crystal	symmetry	case	functional	result	experimental value
orthorhombic BiTaO4	-	Cr substitutional on Ta	hybrid DFT (HSE06)	transition level ε(+/0) measured from the VBM 0.91 eV; transition level ε(+/0) measured down from the CBM 3.54 eV; transition level ε(0/-) measured from the VBM 1.41 eV; transition level ε(0/-) measured down from the CBM 3.04 eV; transition level ε(-/2-) measured from the VBM 1.77 eV; transition level ε(-/2-) measured down from the CBM 2.68 eV	-
VMo4GeB2	I4/mcm	-	isotropic Eliashberg theory in r2SCAN	isotropic Migdal–Eliashberg critical temperature 2.6 K	-
interface between Ag(001) and ZrN(110)	-	-	r2SCAN+rVV10	separation work 2.08 J/m2; work of adhesion (capped at twice the metal surface energy) 2.08 J/m2; θ_c 52.8 °; interlayer distance at the interface 2.42 Å	-
C8H10N2O3	#9	-	DFT (LDA)	calculated lowest direct band-gap energy E_dir 2.470 eV	-
CuNbO3	#12	+3% biaxial strain parallel to (100)	PET-MAD-S 1.6 (machine-learned potential)	V/N 14.3 Å³ per atom	unstrained CuNbO3 (C2/m): volume = 13.54 Å³/atom (diffraction)
FeNi4Zn3	#123	-	PBEsol+DMFT at 600 K with a fixed double counting	magnetic-ion PDOS normalized to the total DOS at the poorer DMFT gap edge (0 when the gap is absent or determined by a wide band) 0.00 %	-
ScTa2Fe3	P4/mmm	-	DFT (r2SCAN)	bulk modulus 160 GPa	-
La5Ni2Ga	#140	-	DFT (r2SCAN)	CIELAB lightness 83; CIE a* -1; CIELAB b* (+ yellow, − blue) 1; chroma C* 2	-
LaTa3O9	#11	-	DFT (r2SCAN)	5d orbital population per La atom (occupied states) 1.0; occupied La 5d band center relative to the valence band maximum -2.76 eV; 4f orbital population per La atom (occupied states) 0.2; occupied La 4f band center relative to the valence band maximum -1.74 eV; 5d orbital population per Ta atom (occupied states) 2.3; occupied Ta 5d band center relative to the valence band maximum -3.49 eV	-
Ta2WN3	#38	-	DFT-PBEsol	ρ(300 K) 36.4 micro-ohm cm	-
Ca2PtAl4Ge2	#139	-	DFT (r2SCAN)	reflectivity for light of wavelength 450 nm 54 %; reflectivity for light of wavelength 550 nm 48 %; reflectivity for light of wavelength 633 nm 45 %; reflectivity for light of wavelength 650 nm 44 %	-
Sc4PtZn3	#123	-	DFT (r2SCAN)	DOS at E_F 0.66 per eV per atom	-